* Rh$_{3}$S$_{8}$ [R-3]: r2SCAN with the coupling to phonons Sommerfeld coefficient γ in r2SCAN, with any correction for spin-orbit coupling 15.20 mJ/(mol K²)
* AlB$_{2}$N$_{3}$ [Imm2], under 2 GPa pressure: r2SCAN meta-GGA volume 7.2 Å³ per atom
* Ga8As7P [F-43m], O on P's site: r2SCAN with HSE06 band edges zero phonon line (electron capture at charge +1) 0.76 eV, relaxation energy (electron capture at charge +1) 0.06 eV, emission peak if radiative (electron capture at charge +1) 0.70 eV, emission width at 300 K (electron capture at charge +1) 0.13 eV
* columbite-type MgNb$_{2}$O$_{6}$: PBE+D3 static dielectric constant 22.8; vs lab value: static permittivity 21.4 (ceramic, microwave frequency)
* Sr5AuZn2 [I4/mcm]: r2SCAN meta-GGA states at the Fermi level 0.78 per eV per atom
* VW$_{5}$Mo$_{2}$ [I4/mmm]: r2SCAN meta-GGA mean interband ε2 from 800 to 2500 nm 30
* In$_{4}$LaY [F-43m]: PET-OMAD-S (machine-learned potential) lowest optical phonon at the zone centre (negative if imaginary) 34.35 cm⁻¹
* rhombohedral Te$_{4}$O$_{9}$(0001)/c-BN(111)B interface: r2SCAN+rVV10 work of separation 1.38 J/m², shortest distance across 1.31 Å, interface dipole 0.42 eV
* Fe$_{2}$SiO$_{4}$ spinel: r2SCAN meta-GGA mean screening shift of O 1s 1.70 eV
* LaNiP [P63/mmc], (10-10) surface, ending in half a plane of La over NiP: r2SCAN meta-GGA work function 2.47 eV
* Sr$_{3}$CaO$_{4}$ [Cmmm], conduction electrons: HSE06 with spin–orbit coupling Seebeck coefficient at 900 K (doping 1e+18 per cm³) -659 μV/K, Seebeck coefficient at 900 K (doping 1e+19 per cm³) -461 μV/K, Seebeck coefficient at 900 K (doping 1e+20 per cm³) -268 μV/K, Seebeck coefficient at 900 K (doping 1e+21 per cm³) -103 μV/K
* MgIrPdAl [F-43m]: r2SCAN meta-GGA elastic constant (C11) 200 GPa, elastic constant (C12) 156 GPa, elastic constant (C44) 99.3 GPa
* MgZnO$_{2}$ [P-4m2], under 5 GPa pressure: r2SCAN meta-GGA calculated band gap 2.62 eV; vs lab value: MgZnO2 (alloy, P63mc): band gap 4.5 eV (film)
* HfNb2Si [Cmcm]: r2SCAN meta-GGA reflectance (450 nm) 48 %, reflectance (550 nm) 55 %, reflectance (633 nm) 55 %, reflectance (650 nm) 55 %
* Cs$_{2}$SnCl$_{3}$Br [I4mm]: GGA-PBEsol elastic Debye temperature 139.0 K
* La$_{2}$Ni$_{4}$ZnGe$_{3}$ [P-4m2]: r2SCAN meta-GGA shear modulus 38.0 GPa, Young's modulus 103 GPa, Poisson ratio 0.35, density 7.76 g/cm³, hydrostatic bulk modulus 117 GPa, universal anisotropy index 1.3
* Cs2SrCaCl6 [Fm-3m]: r2SCAN+rVV10 field gradient Vzz (Cs) 0.00 ×10²¹ V/m², field gradient Vzz (Sr) 0.00 ×10²¹ V/m², field gradient Vzz (Ca) 0.00 ×10²¹ V/m², field gradient Vzz (Cl) 2.07 ×10²¹ V/m², field gradient's asymmetry (Cl) 0.00, quadrupole coupling size (Cl) 4.09 MHz
* Mg$_{2}$Al$_{3}$Si$_{5}$(101) slab [Pm]: r2SCAN meta-GGA surface energy 0.75 J/m²
* Cs$_{2}$K$_{2}$OI$_{2}$ [I4/mmm]: r2SCAN+D3(BJ) hole mass (harmonic mean over directions) 3.032 m_e
* rhombohedral RbLuSe$_{2}$(11-20)/monoclinic zirconia(110) interface: r2SCAN+rVV10 work of separation 0.928 J/m², shortest distance across 2.20 Å, interface dipole 0.598 eV
* Mg4Pd9Al24 [P-1]: r2SCAN meta-GGA states at the Fermi level 0.23 per eV per atom
* Zr$_{2}$TiS$_{2}$Se$_{4}$ [P-3m1]: HSE12s calculated band gap 0.59 eV
* orthopyroxene-type CoSiO$_{3}$: r2SCAN+U and HSE06 static dielectric constant 7.8
* C11H14BCoF4 [Cc]: r2SCAN+rVV10 nearest neighbours (C–H) 1.08 Å, nearest neighbours (B–F) 1.40 Å, nearest neighbours (C–C) 1.41 Å, nearest neighbours (Co–C) 2.01 Å
* α-Cu$_{3}$V$_{2}$O$_{8}$: r2SCAN meta-GGA bulk over shear modulus 1.94, longitudinal sound speed 4.97 km/s, transverse sound speed 2.75 km/s, mean sound speed 3.06 km/s, Debye temperature 399 K, minimum lattice thermal conductivity 1.1 W/(m K)
* Hf$_{2}$SSe$_{3}$ [P2/m], P$_{S}$, substitution level 1/4: r2SCAN+D3(BJ) lattice constant a 6.082 Å, lattice constant b 3.718 Å, lattice constant c 12.87 Å, mean distance from the doped site to its 3 nearest neighbours 2.532 Å, change in volume per atom -1.485 %
* Ca$_{2}$B$_{6}$O$_{11}$ [P2$_{1}$/c], V$_{Ca}$, site multiplicity 4, Wyckoff letter e, coordinates 0.03 0.01 0.28: HSE06 hybrid DFT (remark: further charges may be stable) transition level above valence band (+2/0) 0.89 eV, transition level below conduction band (+2/0) 6.63 eV, transition level above valence band (0/-1) 1.10 eV, transition level below conduction band (0/-1) 6.42 eV, transition level above valence band (-1/-2) 1.43 eV, transition level below conduction band (-1/-2) 6.09 eV
* Sc2InGaN4 [R-3m]: PET-OMAD-S (machine-learned potential) (remark: without LO-TO splitting) highest zone-center phonon 643 cm⁻¹
* NaSc(SeO3)2 [Pnma], on the r2SCAN structure: G0W0 from r2SCAN, plus r2SCAN's shift by spin-orbit coupling calculated least direct gap 6.64 eV; vs lab value: optical gap 5.5 eV (298 K, UV-vis diffuse reflectance)
* K$_{2}$Y$_{4}$Sn$_{2}$S$_{11}$ [P4/ncc]: HSE06 hybrid DFT calculated least direct gap 2.37 eV, calculated band gap with spin-orbit coupling 2.36 eV, calculated least direct gap with spin-orbit coupling 2.36 eV
* NaSm$_{3}$GeS$_{7}$ [P6$_{3}$]: HSE06 hybrid DFT (remark: 4f levels left out) calculated band gap 3.01 eV
* Sc$_{3}$O$_{2}$S$_{2}$ [R-3m], spin-orbit: if heavy: linear response in r2SCAN electron-phonon coupling λ 0.99